Compound, Symmetry, Method, Remark, Volume per atom [Å³ per atom], experimental value
bcc niobium, -, DFT-LDA, -, 17.4, volume 18.56 Å³/atom (diffraction)
CsMoReO7, "R3, #146", r2SCAN meta-GGA, -, 19.6, -
K2MgZrS4, "P2/m, #10", r²SCAN+rVV10, -, 22.8, -
Ni5Be3BiTe, "P4/nmm, #129", r²SCAN+rVV10, -, 13.5, -
SrBe2P2, "P-3m1, #164", r2SCAN meta-GGA, -, 17.4, -
Bi2CoO6, "P-31m, #162", r²SCAN+U, -, 12.7, -
LiYbGa4, P-6m2, r2SCAN meta-GGA, -, 18.3, -
BaLaCu3, "R-3m, #166", r2SCAN meta-GGA, -, 26.4, -
Ta2PtAl5, "P4/mmm, #123", EAM (force field), doubtful: it relaxed to a cell whose proportions differ from the given one's by over 8%, 16.7, -
Lu4Pt3, "P4/mmm, #123", r2SCAN meta-GGA, -, 22.1, -
La3AgGeS7, "P63, #173", r2SCAN meta-GGA, -, 23.4, -
SiSn, "P-6m2, #187", r2SCAN meta-GGA, -, 27.1, -